First-principles data

Within DFT-HSE06, SmNaTe<sub>2</sub> [R-3m] (remark: 4f levels left out) is found to have a computed bandgap energy of 1.72 eV.
VAgCaO<sub>4</sub> [P2<sub>1</sub>/m] was studied in DFT-HSE06, where its computed bandgap energy equals 4.34 eV.
The (100) facet of CaCl2-type PtO<sub>2</sub> (13.4 Å thick layer) was studied in DFT (LDA), where its computed bandgap energy equals 0.00 eV. Measurements on PtO2 (P-3m1) find a band gap of 1.8 eV (nanostructure, quoted from Jin et al.).
Within DFT-r2SCAN, Fe2CoGa [F-43m] is found to have a computed bandgap energy of 0.00 eV.
Within DFT-HSE06, Mg5HgS4Se2 [P3m1] (-1.5% biaxial strain in the (11-20) plane) is found to have a computed bandgap energy of 2.23 eV.
Mg4HgS5 [R3m] was studied in DFT-HSE06, where its computed bandgap energy equals 2.28 eV.
Within B3LYP, CdBaCs<sub>2</sub>As<sub>2</sub> [P-4m2] is found to have a computed bandgap energy of 1.04 eV.
Within HSE03+SOC, WTa<sub>2</sub>N<sub>3</sub> [P-62c] is found to have a computed bandgap energy of 0.00 eV.
Within G0W0 with spin-orbit coupling, AlGaTeSe<sub>2</sub> [Cc] is found to have a computed bandgap energy of 1.80 eV.
NbLuN<sub>2</sub> [P6<sub>3</sub>/mmc] was studied in DFT-HSE06, where its computed bandgap energy equals 0.68 eV.
Within HSE03, PbGe<sub>2</sub>Br<sub>6</sub> [C2/m] (remark: doubtful: the cells may differ in a second way, such as a distortion that only some of them made, so their differences needn't come from the stated change) is found to have a computed bandgap energy of 3.80 eV.
Within DFT-r2SCAN, PbPdLi [P6<sub>3</sub>/mmc] is found to have a computed bandgap energy of 0.00 eV.
Within DFT-HSE06, C<sub>13</sub>H<sub>13</sub>NO<sub>2</sub>S [P-1] is found to have a computed bandgap energy of 3.61 eV.
Within DFT-HSE06, Mo<sub>3</sub>Ti<sub>3</sub>Ge<sub>2</sub>Si [P-62m] (-1% strain applied along the [0001] axis) is found to have a computed bandgap energy of 0.00 eV.
Within DFT-HSE06, PuCeTl<sub>2</sub>Se<sub>4</sub> [P2/m] is found to have a computed bandgap energy of 1.94 eV.
Within DFT-r2SCAN, Al<sub>3</sub>Ca [R-3m] is found to have a computed bandgap energy of 0.00 eV.